{"formula": "silicon", "xc": "r2SCAN", "remark": "without LO-TO splitting", "top zone-centre optical mode [cm⁻¹]": 518, "observed": "highest zone-centre phonon = 520.4 cm⁻¹ (diamond cubic, Raman spectroscopy)"}
{"formula": "InCuY2S4", "sg": "Cmcm", "xc": "HSE06 + SOC", "σaa/τ at zero doping and T = 900 K [×10¹⁸ per Ω m s]": 0.0025, "b-axis electrical conductivity per relaxation time σ/τ of the undoped material at 900 K [×10¹⁸ per Ω m s]": 0.0012, "c-axis electrical conductivity per relaxation time σ/τ of the undoped material at 900 K [×10¹⁸ per Ω m s]": 0.00032}
{"formula": "InLaTe2", "sg": "Amm2", "case": "at 300 K", "xc": "r2SCAN+rVV10", "phonon frequency below which 50% of the heat is carried for a grain size of 100 nm [cm⁻¹]": 55, "phonon frequency below which 90% of the heat is carried for a grain size of 100 nm [cm⁻¹]": 104}
{"formula": "YTiNi2", "sg": "Amm2", "case": "no spin", "xc": "r2SCAN", "G [GPa]": 22.6, "E-modulus [GPa]": 62.5}
{"formula": "Ru2NbCa", "sg": "P4/mmm", "xc": "r2SCAN", "formation energy [eV atom⁻¹]": -0.14}
{"formula": "AuAgZrHf", "sg": "P4mm", "xc": "r2SCAN", "bulk modulus B [GPa]": 133}
{"formula": "GaSiTe3", "sg": "C2/m", "xc": "rev-vdW-DF2", "formation energy [eV atom⁻¹]": -0.12}
{"formula": "TaNb3C2N2", "sg": "P3m1", "xc": "r2SCAN+SOC", "formation energy [eV atom⁻¹]": -0.82}
{"formula": "Au2AsPO8", "sg": "C2", "case": "+3.6% uniaxial strain along [010], other dimensions held", "xc": "r2SCAN", "lowest zone-center optical phonon frequency (negative if imaginary) [cm⁻¹]": 89.59, "average electronic part of the relative permittivity": 3.864, "directionally averaged long-wavelength refractive index": 1.966}
{"formula": "V2O3(SeO4)2", "sg": "C2/c", "case": "at 300 K", "xc": "r2SCAN", "force from third-order IFCs as % of that from second-order IFCs at classical thermal displacements": 15, "percentage contribution of four-phonon processes to the scattering of heat-carrying phonons": 11, "tunnelling contribution as a percentage of thermal conductivity": 15}
{"formula": "Al6Ga2Mn", "sg": "P-62m", "xc": "HSE06", "bulk modulus B [GPa]": 93}
{"formula": "Al2CrHf3C2", "sg": "P3m1", "xc": "rSCAN", "remark": "doubtful: it includes the strain energy of another functional's geometry", "formation energy [eV atom⁻¹]": -0.57}
{"formula": "InZnBiS4", "sg": "Imma", "case": "p-type conduction", "xc": "r2SCAN + SOC", "remark": "The undoped crystal's own electrons and holes change the coefficient by 10 μV/K or more up to 10¹⁹ per cm³ at 900 K, and the second set's often at heavier doping and lower temperature too. Those values hang on the gap, and on giving electrons and holes the same relaxation time. r2SCAN usually makes a gap too narrow. HSE06 gives these bands a gap of 1.20 eV", "S (900 K, doping 1e+18 cm⁻³) [μV K⁻¹]": 39, "S (900 K, doping 1e+19 cm⁻³) [μV K⁻¹]": 540, "S (900 K, doping 1e+20 cm⁻³) [μV K⁻¹]": 369, "S (900 K, doping 1e+21 cm⁻³) [μV K⁻¹]": 173}
{"formula": "ordered GeS0.4Se0.2Te0.4", "sg": "Cm", "case": "(010) surface plane, 7.9 Å film", "xc": "HISS", "calculated lowest direct band-gap energy E_dir [eV]": 1.083}
{"formula": "InSc3Sr2O8", "sg": "Cm", "xc": "HSE06", "lowest zone-center optical phonon frequency (negative if imaginary) [cm⁻¹]": 81.14}
{"formula": "RbNaO", "sg": "P4/nmm", "case": "holes", "xc": "HSE06 + SOC", "S (900 K, doping 1e+18 cm⁻³) [μV K⁻¹]": 908, "S (900 K, doping 1e+19 cm⁻³) [μV K⁻¹]": 710, "S (900 K, doping 1e+20 cm⁻³) [μV K⁻¹]": 512, "S (900 K, doping 1e+21 cm⁻³) [μV K⁻¹]": 317}